Within r2SCAN+SOC, a SrAuAs(11-20) slab [P63/mmc] (11.1 Å thick film) is found to have a surface energy of 0.85 J/m2. Within r2SCAN meta-GGA, ScMn6Al6 [Imm2] is found to have a bulk modulus of 92 GPa. Within r2SCAN+rVV10, amorphous Ti53Nb47 oxide (remark: a learned potential made the glass) is found to have a density of 4.248 g/cm³, a Young's modulus of 94.011 GPa, a mean coordination of the cations of 5.689, a mean bond length of 1.956 Å and a formation energy of -3.062 eV/atom. Within r2SCAN meta-GGA, Ca9In4 [I4/m] is found to have a shear modulus of 12.5 GPa, a Young's modulus of 32.7 GPa, a Poisson ratio of 0.31, a density of 3.17 g/cm³ and a hydrostatic bulk modulus of 28.3 GPa. Within r2SCAN meta-GGA, Ba5Dy8Zn4O21 [I4/m] is found to have a volume of 14.2 Å³/atom. Measurements on Ba5Dy8Zn4O21 (I4/m) find a volume of 14.36 Å³/atom (diffraction). SrGeF [R-3m] was studied in r2SCAN + SOC, where its valence spin splitting equals 0.00 meV, its valence spin splitting coefficient α equals 0.00 eV Å, its conduction spin splitting equals 0.00 meV and its conduction spin splitting coefficient α equals 0.00 eV Å. Within rSCAN, TiSn [P63/mmc] is found to have a density of states within about 0.2 eV of the Fermi level of 0.435 states/eV per atom. Within r2SCAN meta-GGA, Ag2V3TeS6 [Amm2] is found to have a unscreened plasma energy of free electrons of 1.46 eV, a least unscreened plasma energy over polarisations of 0.78 eV, a lowest plasmon of 20.07 eV, a sunlight absorbed by an opaque piece of 60 %, a daylight through a 10 nm film of 32 % and a width of hyperbolic range of 0.00 eV.